* BaPd3Ge2 (space group Imma): DFT (r2SCAN) magnetization M 0.00 μ_B/atom
* Fe2AsO5 (space group I41/amd): a learned potential, on a structure that the potential relaxed and DFT didn't equilibrium volume V0 from ML force field relaxation only (no DFT relaxation) 12.03 Å^3/atom, MLIP formation energy (MLIP-relaxed structure, no DFT relaxation) -1.579 eV per atom, energy relative to competing phases from a machine-learning potential, on a geometry optimized with the potential but not with DFT 58 meV atom⁻¹
* LaMn2BiO (space group Cmcm): r2SCAN+rVV10 highest magnetic moment on any atom 3.95 μ_B, saturation magnetic polarisation Js 0.00 T, unsigned degree of spin polarisation at EF 0.0 %, energy by which FM order is favored over the best competing order -165 meV per magnetic atom
* LuSBr (space group Pmmn): hybrid DFT (HSE06) calculated VBM–CBM gap 3.81 eV
* SiGe2P4 (space group P21/m): DFT-PBE formation energy 0.18 eV per atom
* HfNbC2 (space group P-6m2): DFT-PBEsol formation energy -0.19 eV per atom
* Ba3BiN (space group P63/mmc): DFT (r2SCAN) magnetization M 0.00 μ_B/atom
* CaGa (space group Cmcm): r2SCAN+rVV10 theoretical density 3.59 g cm⁻³, ΔE vs. competing phases -5 meV atom⁻¹, E_coh per atom 3.16 eV per atom, N(EF) 0.43 per eV per atom
* Cs2BiInBr6 (space group R-3): r2SCAN+rVV10, averaged at 300 K direction-averaged hole mass 0.13 mₑ
* LiNi2Al4 (space group I41/amd): DFT (r2SCAN) phonon-limited resistivity at 300 K along the most conductive direction (r2SCAN) 6.69 μΩ-cm
* α-SnSe (space group Pnma), nanosheet, N = 2 layers: rev-vdW-DF2 (remark: doubtful) cleaving energy 0.48 J/m2
* BaPt2Al2 (space group P4/nmm): DFT (r2SCAN) cell volume per atom 21.0 Å^3/atom
* PdVF6 (space group P-1): r2SCAN+U magnetization M 0.00 μ_B/atom
* purple gold (AuAl2), biaxially strained by +2% in the (001) plane: DFT-PBEsol ρλ figure of merit for basal-plane transport 9.973 10⁻¹⁶ Ω m², product of resistivity and electron mean free path along the c direction 10.95 10⁻¹⁶ Ω m², elastic strain energy 5.450 meV atom⁻¹, average of the two in-plane principal stresses (tension taken as positive) 2.574 GPa
* Ba2N (space group R-3m), biaxially strained by +3% in the (0001) plane: DFT-PBEsol cell volume per atom 35.0 Å^3/atom [lab value: unstrained Ba2N (R-3m): volume = 35.03 Å³/atom (293 K, diffraction)]
* CaLuPd2 (space group Fm-3m): DFT (r2SCAN) calculated VBM–CBM gap 0.00 eV
* Hg2B2O5 (space group C2/c): r2SCAN+rVV10 cell volume per atom 14.1 Å^3/atom
* Ru2Rh (space group P-3m1): DFT-PBE DOS near EF (about ±0.2 eV) 1.101 states/eV per atom, average electron speed at the Fermi level 5.171 10⁵ m/s
* KAcFe2O6 (space group Fm-3m): r2SCAN+U theoretical density 6.72 g cm⁻³, N(EF) 0.151 per eV per atom
* Sc2PbTe (space group P-6m2): r2SCAN+rVV10 theoretical density 6.69 g cm⁻³, ΔE vs. competing phases 36 meV atom⁻¹, E_coh per atom 4.45 eV per atom, N(EF) 0.33 per eV per atom
* Ta8GeTe (space group P4/nmm): DFT-PBE cell volume per atom 19.2 Å^3/atom
* ThCuGa (space group P63mc): DFT (r2SCAN) formation energy -0.47 eV per atom
* chalcopyrite AgInTe2: DFT-PBEsol lattice parameter along the a axis 6.430 Å, c lattice constant 12.77 Å, theoretical density 6.014 g cm⁻³, average nearest-neighbor distance ⟨dNN⟩ 2.761 Å, mean nearest-neighbour (NN) distance of silver for a coordination number of 4 2.745 Å [lab value: a = 6.42, c = 12.59 Å (chalcopyrite, 298 K), density = 6.08 g/cm³ (chalcopyrite)]
* antiperovskite Ti3InC (space group Pm-3m): DFT-PBE theoretical density 5.87 g cm⁻³, ΔE vs. competing phases -10 meV atom⁻¹, E_coh per atom 5.76 eV per atom, N(EF) 0.70 per eV per atom